Calculated properties

Task: estimate the DFT-HSE06 result for NaFeBr4 in P-42c.
Answer: calculated min. direct gap 3.16 eV

Task: estimate the DFT-HSE06 result for Ga2S3 in Cm.
Answer: calculated min. direct gap 2.64 eV and calculated E_g (with SOC) 2.64 eV
When Ga2S3 (monoclinic, Cc) is measured, the band gap is 3.05 eV (single crystal, 300 K, thermoreflectance). When Ga2S3 (α, monoclinic, Cc) is measured, the optical gap is 3.44 eV.

Task: estimate the DFT-HSE06 result for Na4MoO5 in I4.
Answer: calculated min. direct gap 4.41 eV and calculated E_g (with SOC) 4.38 eV

Q: What does DFT-HSE06 give for C10H8F2O2 in P1?
A: The calculated min. direct gap is 4.74 eV and the calculated E_g (with SOC) is 4.61 eV.

Task: estimate the DFT-HSE06 result for Sr2CaO3 in Fddd.
Answer: calculated min. direct gap 4.89 eV

Task: estimate the DFT-HSE06 result for Cs2(O2)F6 in P1.
Answer: calculated min. direct gap 2.85 eV and calculated E_g (with SOC) 2.85 eV

Task: estimate the GW (G0W0 from HSE06) result for Bi2PdO4 in P4/ncc.
Answer: calculated min. direct gap 2.45 eV, quasi-particle pole strength at the valence band top 0.78, quasi-particle pole strength at the conduction band bottom 0.81, calculated E_g (with SOC) 1.79 eV and calculated SOC-corrected minimum direct gap 2.43 eV

Q: What does r²SCAN+rVV10 give for CsPuGeSe4 in P-1?
A: The calculated min. direct gap is 0.75 eV and the calculated E_g (with SOC) is 0.61 eV.

Task: estimate the DFT-PBEsol result for wurtz-stannite Cu2ZnSiS4.
Answer: calculated min. direct gap 1.36 eV
Experiment gives it a smallest direct gap of 3.48 eV (wurtz-stannite, single crystal, E parallel to c, extrapolated to 0 K, piezoreflectance).

Q: What does DFT-HSE06 give for Rb2RhCl6 in Fm-3m?
A: The calculated min. direct gap is 1.32 eV.

Q: What does DFT-HSE06 give for KBiO2 in C2/c?
A: The calculated min. direct gap is 2.72 eV and the calculated E_g (with SOC) is 2.69 eV.

Q: What does GW (G0W0 from r²SCAN) give for ordered W0.5Mo0.5S2 in P-3m1?
A: The calculated min. direct gap is 1.97 eV, the quasi-particle pole strength at the valence band top is 0.76, the quasi-particle pole strength at the conduction band bottom is 0.74, the calculated E_g (with SOC) is 1.43 eV and the calculated SOC-corrected minimum direct gap is 1.78 eV.
Experimentally, W0.5Mo0.5S2 (alloy, 2H, P63/mmc) has a smallest direct gap of 1.94 eV (80 K, reflectance spectroscopy). Experimentally, W0.5Mo0.5S2 (alloy, P63/mmc) has a band gap of 1.4 eV (photoluminescence at ambient conditions).

Q: What does SCAN give for Cu2CdSiS4 in Pmn2_1?
A: The calculated min. direct gap is 1.41 eV.
As measured, it has a band gap of 2.52 eV (powder, UV/Vis/NIR diffuse reflectance).

Q: What does DFT-r2SCAN give for sillimanite (Al2SiO5) in Pnma?
A: The calculated min. direct gap is 6.12 eV.
In experiments on Al2SiO5 (Pnma), the band gap is 9.1 eV (single crystal, XPS valence edge plus core-level electron energy loss onset).

Q: What does r²SCAN+rVV10 give for InGa2Se4 in Cc?
A: The calculated min. direct gap is 2.11 eV.

Q: What does DFT-HSE06 give for BaHoCuTe3 in Cmcm (remark: 4f levels left out)?
A: The calculated min. direct gap is 1.45 eV, the calculated E_g (with SOC) is 0.91 eV and the calculated SOC-corrected minimum direct gap is 1.27 eV.